First-principles data

* C2 Ca1 Cu1 O6 (P-1): HSE06 computed band gap 3.82 eV
* Sc5CuZn4 intermetallic (P4/mmm): r2SCAN computed band gap 0.00 eV
* CaMgSbI, sheet, two layers, turned 180°, I over Ca: HSEsol computed band gap 2.05 eV
* La1 O6 Se2 (P21/c): HSE06 computed band gap 1.53 eV
* copper zinc cobalt oxide Cu3ZnCo4O12 (Im-3): HSE06 computed band gap 0.00 eV
* NiAs-type MgTe (P63/mmc), +1.5% biaxial strain in the (11-20) plane: HSE06 computed band gap 1.46 eV [expt.: unstrained MgTe (zincblende, F-43m): band gap 3.4 eV (direct, low temperature)]
* strontium manganese antimonide SrMnSb2 (P4/nmm), (100) surface, 6.5 Å film: SCAN+rVV10 (remark: not the ground state) computed band gap 0.00 eV
* Cu3Mg(OH)6Cl2 (P-3m1): B3LYP computed band gap 3.61 eV
* Ge1 Pd6 Sb2 (P-62m): r2SCAN computed band gap 0.00 eV
* O8 P2 Pb1 Th1 (P-1): r2SCAN computed band gap 4.78 eV
* CaVZnF6 (P312), +2.4% biaxial strain in the (0001) plane: CAM-B3LYP computed band gap 6.18 eV
* rubidium iron oxide Rb3FeO4 (I4/mmm): r2SCAN computed band gap 0.58 eV
* cesium oxide (Pnnm): SCAN computed band gap 1.34 eV [expt.: Cs2O (R-3m): band gap 1.65 eV (powder, 4.2 K, optical absorption)]
* Au2Pb3 intermetallic (P63/mmc), +1% biaxial strain in the (0001) plane: HSE06 computed band gap 0.00 eV
* lead hafnate (R3m): HSE06 computed band gap 4.18 eV [expt.: PbHfO3 (perovskite, Pbam): band gap 3.4 eV (optical measurement)]
* 1T-platinum diselenide, +3.38% shear strain between [1-100] and [11-20]: PBEsol computed band gap 0.00 eV [expt.: PtSe2 (1T, P-3m1): band gap 0.62 eV (film, bilayer, scanning tunneling spectroscopy)]
* Ca3Pt2In2 intermetallic (Pbcm): r2SCAN computed band gap 0.00 eV
* NiCu5Ga2 intermetallic (Pbam): r2SCAN computed band gap 0.00 eV
* barium strontium germanide BaSrGe (P4/nmm): HSE06 computed band gap 0.27 eV
* ordered Rb0.5Li0.5BeBr3 (R-3): r²SCAN+rVV10 computed band gap 5.37 eV
* Zn4Be3Si3O12S (P-43n): HSE06 computed band gap 5.85 eV
* ordered MgS0.125Se0.875 (P3m1), -4.5% biaxial strain in the (0001) plane, other dimensions held: PBEsol computed band gap 2.80 eV
* sodium yttrium uranium telluride Na4Y3UTe8 (R-3m): HSE06 computed band gap 1.30 eV
* ordered Ga0.875Al0.125Te0.375Se0.625 (P3m1): LDA computed band gap 0.47 eV
* AgCuAu2Sn2 intermetallic (Immm), -2% uniaxial strain along [100]: PBEsol computed band gap 0.00 eV
* cesium rubidium platinum selenide CsRbPtSe2 (Imm2): r²SCAN+rVV10 computed band gap 1.25 eV
* europium telluride Eu2Te5 (Cmcm): r²SCAN+rVV10 computed band gap 0.00 eV
* silver hexafluorotantalate (P42/mcm): GW (G0W0 from r²SCAN) computed band gap 7.28 eV
* barium yttrium fluoride BaYF5 (P4/mmm), -0.75% biaxial strain in the (001) plane: HSE06 computed band gap 8.76 eV
* At1 Br1 Ga1 (P1): r²SCAN+rVV10 computed band gap 1.89 eV
* LiIrSi2O6 (R3): GW (G0W0 from HSE06) computed band gap 5.52 eV
* CsAuPo (Pmma): r²SCAN+rVV10 computed band gap 1.27 eV